r²SCAN+rVV10 run on orthorhombic LiInSe2 finished: electron effective mass m* = 0.27 m_e
an estimate of Ce³⁺'s light (r²SCAN+U ΔSCF and a learned potential's force constants, scaled to measurement) run on SrCaBN2Cl (space group No. 11) finished: estimated Ce³⁺ 5d→4f emission energy = 2.35 eV
r²SCAN run on Li2IrSi3 (space group P63/mmc), (10-11) surface, ending in 2 Si over Ir finished: workfunction = 4.8 eV
r²SCAN+U run on Cs2FeO4 (space group No. 62) finished: energy above the ground-state hull = 45 meV atom⁻¹, ρ = 4.36 g/cc
r²SCAN+U shifted to the HSE06 gap run on Na2Ni2PtO6 (space group C2/m) finished: computed absorption edge offset above Eg = 0.08 eV, direct absorption onset at α = 10 μm⁻¹ = 2.28 eV, α at 589 nm (direct transitions only) = 0.00 per μm, ideal solar cell efficiency for a 0.5 μm thick absorber with direct absorption only = 18.4 %
r²SCAN run on Sr2AlTaO6 (space group No. 123), input structure: variant 2 in space group P4/mmm finished: ΔE relative to P4/mmm (form 1) = 9.75 meV atom⁻¹
r²SCAN run on Zr4Nb2C3S3 (space group No. 15) finished: atomic volume = 15 Å³ per atom
derived from AMSET without the carriers' screening of phonons (r²SCAN's bands fitted to HSE06's, with spin-orbit coupling), and from the phonons' Boltzmann equation (r²SCAN) run on Ba2AgScO4 (space group P4/mmm) finished: peak n-type ZT at 900 K with the lattice thermal conductivity scaled from 300 K = 0.248
HSE06 + SOC run on Ba3AsN (space group No. 194), hole carriers finished: thermopower at 300 K for a doping level of 1e+18 cm⁻³ = 349 μV K⁻¹, thermopower at 300 K for a doping level of 1e+19 cm⁻³ = 170 μV K⁻¹, thermopower at 300 K for a doping level of 1e+20 cm⁻³ = 71 μV K⁻¹, thermopower at 300 K for a doping level of 1e+21 cm⁻³ = 46 μV K⁻¹
r²SCAN + SOC run on RbBe2AsH2 (space group No. 63) finished: SOC-induced valence-band spin splitting = 0.00 meV, spin-splitting coefficient αVB = 0.00 eV Å, energy separation of the spin-split conduction bands = 0.00 meV, coefficient α of the linear-in-k spin splitting in the conduction band = 0.00 eV Å
r²SCAN with HSE06 band edges run on kesterite-type Cu2MgSnSe4, point defect V_Mg, in the growth limit that most favours this defect (remark: further charges may be stable) finished: defect formation energy at mid-gap = 1.28 eV
r²SCAN+U run on Al4VO7 (space group No. 63) finished: Al root mean square displacement (1D RMSD) at 298 K = 0.068 Å, V root mean square displacement (1D RMSD) at 298 K = 0.071 Å, O root mean square displacement (1D RMSD) at 298 K = 0.083 Å